First-principles data

Formula & Space group & System & Method & Remark & Result & expt. \\
\hline
ScGaN2 & R-3m & - & DFT-r2SCAN & - & net magnetic moment μ 0.00 μB/atom & - \\
LiSr2PtN2 & No. 47 & - & DFT-r2SCAN & - & imaginary dielectric function ε2 (interband only) at 0.5 eV 0.01; imaginary dielectric function ε2 (interband only) at 0.75 eV 0.00; imaginary dielectric function ε2 (interband only) at 1 eV 0.10; imaginary dielectric function ε2 (interband only) at 1.25 eV 0.63; imaginary dielectric function ε2 (interband only) at 1.5 eV 1.2; imaginary dielectric function ε2 (interband only) at 2 eV 2.3 & - \\
GaTeCl & Pnnm & - & r²SCAN+rVV10 & - & electron effective mass m* 0.47 m0 & - \\
LiBa4CuO4(CO3)2 & No. 121 & - & DFT-r2SCAN & - & highest linear electro-optical (Pockels) coefficient 3.84 pm/V; maximum n³r 26.1 pm/V; maximum n³r/ε with ε along the applied field 1.31 pm/V & - \\
K2MgSi4O10 & P-1 & - & DFT-r2SCAN & - & ⟨V_Bader⟩(K) 20.3 Å^3; ⟨V_Bader⟩(Mg) 5.1 Å^3; ⟨V_Bader⟩(Si) 2.8 Å^3; ⟨V_Bader⟩(O) 18.0 Å^3 & - \\
4H-ZnS & - & indium-on-zinc substitution (InZn), under growth conditions most conducive to the defect, on the 2a site at (0, 0, 0) & r²SCAN with HSE06 band edges & further charges may be stable & formation energy in the +1 charge state with the Fermi level at the valence band maximum -1.49 eV; formation energy in the -1 charge state with the Fermi level at the valence band maximum 4.66 eV & - \\
C11H13NO3 & No. 4 & - & r²SCAN+rVV10 shifted to the HSE06 gap & - & direct absorption onset at α = 1 μm⁻¹ 3.93 eV; calculated absorption threshold measured from the band-gap energy 0.03 eV; direct absorption onset at α = 10 μm⁻¹ 3.96 eV; optical absorption coefficient for vertical transitions at a wavelength of 589 nm 0.00 per μm; η_max of an ideal 0.5 μm thick solar cell (direct transitions only) 0.1 % & - \\
CaPbTeO6 & No. 149 & in the SrPbTeO6 lattice & DFT-r2SCAN & - & Debye temperature ΘD from the average sound velocity 330.5 K & - \\
layered LiFeO2 & - & - & r²SCAN+U & - & modulus of rigidity (G) 79.2 GPa; elastic modulus (E) 198 GPa; lateral contraction ratio ν 0.25; density 4.30 g cm⁻³; bulk modulus 127 GPa; AU 1.3 & LiFeO2 (cubic, Fm-3m): density = 4.368 g/cm³ (single crystal); LiFeO2 (disordered rock salt, Fm-3m): bulk modulus = 152.8 GPa (300 K, synchrotron powder XRD) \\
HfZrMoAu & No. 216 & - & DFT-r2SCAN & - & D(E) averaged from about 0.2 eV below to about 0.2 eV above EF 0.765 states/eV per atom; Fermi-surface average of vF 4.176 10⁵ m/s; directionally averaged bare plasma frequency 4.887 eV; mean ρ0 × λ over crystal directions 9.877 10⁻¹⁶ Ω m² & - \\
RbAu2PSe4 & No. 23 & - & DFT-HSE06 & - & formation energy from the elements -0.44 eV/atom & - \\
HfZr2Ni2Pd2Sb4 & No. 6 & - & DFT-r2SCAN & - & plasma frequency ωp 1.31 eV; RMS Fermi velocity 2.19 ×10⁵ m/s; resistivity–mean free path product (ρλ) 70.1 ×10⁻¹⁶ Ω m²; minimum plasma frequency 0.85 eV; ħω_p (max) 1.68 eV; ρλ along the most favorable axis 51.4 ×10⁻¹⁶ Ω m² & - \\
(110) Ag2BiSbSe4 surface & No. 74 & thickness t = 11.4 Å & HSE12s & - & calculated direct band gap 1.592 eV & - \\
MgAgBi & No. 186 & - & mBEEF & - & atomic volume 24.2 Å³ per atom & - \\
Na3AsS3 & No. 198 & - & DFT-r2SCAN & - & 1D u_rms(Na) at 0 K 0.077 Å; 1D u_rms(As) at 0 K 0.048 Å; 1D u_rms(S) at 0 K 0.061 Å & - \\
Y3RhPt2GaSn2 & No. 38 & - & DFT-r2SCAN & - & main component Vzz of the EFG tensor at Sn -5.00 ×10²¹ V/m²; ηQ(Sn) 0.05 & - \\
LaGaSe2 & No. 5 & - & r²SCAN+rVV10 & - & hydrostatic pressure coefficient of the energy gap -32.1 meV/GPa; calculated V(dE_g/dV) 2.05 eV; calculated direct band gap deformation potential ∂Eg,dir/∂ln V 1.45 eV; bulk modulus 63.9 GPa & - \\
SrAuSb & P63/mmc & - & DFT-r2SCAN & - & net magnetic moment μ 0.00 μB/atom & - \\
GaSnOx glass (Ga:Sn = 60:40) & - & - & r²SCAN+rVV10 & a learned potential made the glass & density 5.92 g cm⁻³ & - \\
CdSe & No. 160 & - & r²SCAN + SOC & The undoped crystal's own electrons and holes change the coefficient by 10 μV/K or more up to 10¹⁸ per cm³ at 900 K, and the second set's often at heavier doping and lower temperature too. Those values hang on the gap, and on giving electrons and holes the same relaxation time. r2SCAN usually makes a gap too narrow. HSE06 gives these bands a gap of 1.44 eV & intrinsic electrical conductivity divided by the relaxation time at 600 K 0.00024 ×10¹⁸ per Ω m s; intrinsic electrical conductivity divided by the relaxation time at 900 K 0.011 ×10¹⁸ per Ω m s & - \\
monoclinic ZrO2 & No. 14 & chlorine–silicon complex (ClO–SiZr) & DFT-HSE06 & - & metastable charge-state transition level (2+/+) referenced to the VBM 0.43 eV; metastable charge-state transition level (2+/+) under the CBM 4.78 eV; metastable charge-state transition level (+/0) referenced to the VBM 4.98 eV; metastable charge-state transition level (0/-) referenced to the VBM 4.76 eV; metastable charge-state transition level (0/-) under the CBM 0.45 eV & - \\
V2Se3 & No. 11 & neutral vanadium vacancy (Vac_V), 2e (0.11, 0.25, 0.14), V-rich environment & DFT-r2SCAN & - & formation energy before geometry optimization 3.38 eV; change in net magnetic moment 4.2 μB & - \\
C4H7NO5 & No. 19 & - & r²SCAN+rVV10 & - & electron DOS mass mde 5.9 m0; electron effective density of states (Nc) at 300 K 3.6e+20 cm^-3; E_CB2 − E_CB1 0.00 eV; hole effective mass mp* 12 m0; valence band DOS mass 10 m0; effective density of states at the valence band edge at 300 K 8.4e+20 cm^-3 & - \\
C16H8Br6IS12 & No. 2 & - & r²SCAN+rVV10 & - & partial DOS of C 2p states at EF per eV and C atom 0.10; partial DOS of H 1s states at EF per eV and H atom 0.001; partial DOS of S 3p states at EF per eV and S atom 0.25; partial DOS of I 5p states at EF per eV and I atom 0.004; partial DOS of Br 4p states at EF per eV and Br atom 0.020 & - \\